Simulation summary

At the HSE06 level, chalcopyrite zinc germanium diarsenide (+3.6% biaxial strain in the (001) plane) shows a cell volume per atom of 23.6 Å3/atom. In experiments on unstrained ZnGeAs2 (I-42d), the volume is 22.40 Å³/atom (diffraction).
At the PBEsol level, Na2InAsIBr5 [P1] shows a cell volume per atom of 32.0 Å3/atom.
At the r²SCAN+rVV10 level, Hg2SnSiAs4 [I-4] shows a cell volume per atom of 25.9 Å3/atom.
At the r²SCAN+rVV10 level, PrCl2F [P63/mmc] shows a cell volume per atom of 23.3 Å3/atom.
At the HISS level, Hf5Al [Cmmm] shows a cell volume per atom of 21.5 Å3/atom.
At the r²SCANh level, CsTlO2 [P63/mmc] shows a cell volume per atom of 18.0 Å3/atom.
At the PET-OMat-S (machine-learned potential) level, TiMn2B4 [Immm] shows a cell volume per atom of 8.5 Å3/atom.
At the r2SCAN level, RhBO3 [P6322] shows a cell volume per atom of 9.2 Å3/atom.
At the HSE06 level, Ta3NbCr8 [P-4m2] shows a cell volume per atom of 13.5 Å3/atom.
At the r2SCAN level, BaSi6ON8 [Imm2] shows a cell volume per atom of 11.9 Å3/atom.
According to PBEsol, Rb2MnF4 (dirubidium manganese tetrafluoride) [I4/mmm] (remark: not the ground state) has a cell volume per atom of 17.5 Å3/atom.
At the r2SCAN level, SrMgInSn2 [I-4m2] shows a cell volume per atom of 29.0 Å3/atom.
According to PBEsol, Sc2PdZn [Fm-3m] has a cell volume per atom of 17.8 Å3/atom.
According to PBEsol, BaCa5O6 [C2/m] (-1.5% biaxial strain in the (001) plane) has a cell volume per atom of 14.5 Å3/atom.
According to r²SCAN+rVV10, Ag2GaGeSe4 [I-4] has a cell volume per atom of 25.6 Å3/atom.
According to LDA, Hf2MoRu [P4/mmm] has a cell volume per atom of 16.6 Å3/atom.
At the PBEsol level, Pb2TiNbO6 [P4/mmm] (+2% biaxial strain in the (001) plane) shows a cell volume per atom of 13.0 Å3/atom.
According to r2SCAN, KLi3U4S12 [Im-3] has a cell volume per atom of 23.8 Å3/atom.
At the PET-MAD-S 1.6 (machine-learned potential) level, La4O4TeS [Cmmm] shows a cell volume per atom of 21.0 Å3/atom.
According to HSE06, MoV2N [P4/nmm] has a cell volume per atom of 11.4 Å3/atom.
According to r2SCAN, Ta6CrOsRu4 [Immm] has a cell volume per atom of 15.5 Å3/atom.
At the r²SCAN+rVV10 level, BeSnSb2 [I-42d] (no spin) shows a cell volume per atom of 27.8 Å3/atom.
According to r²SCAN+rVV10, W3Mo [Cmmm] has a cell volume per atom of 15.7 Å3/atom.
According to r²SCAN+D3(BJ)-ATM, ZrTe [P4/nmm] has a cell volume per atom of 25.4 Å3/atom. In the lab, ZrTe (P-6m2) shows a volume of 23.68 Å³/atom (diffraction).
According to r2SCAN, Sr2Pt3 [Cmce] has a cell volume per atom of 23.2 Å3/atom.
At the rVV10 level, AsSeCl [P3m1] (at 3 GPa) shows a cell volume per atom of 23.0 Å3/atom.
According to rVV10, PdSnSe4 [C2/m] has a cell volume per atom of 24.3 Å3/atom.
At the r2SCAN level, 1T-palladium diselenide shows a cell volume per atom of 20.5 Å3/atom. Experimentally, PdSe2 (Pbca) has a volume of 21.20 Å³/atom (diffraction).
According to r2SCAN, K3Ag [Fm-3m] has a cell volume per atom of 44.4 Å3/atom.
According to r2SCAN, Pd6AuSn2 [C2/m] has a cell volume per atom of 16.3 Å3/atom.
According to r2SCAN, BeB31ON31 [R3m] has a cell volume per atom of 5.9 Å3/atom.
According to PBEsol, FePd2Ni [I4/mmm] has a cell volume per atom of 12.9 Å3/atom.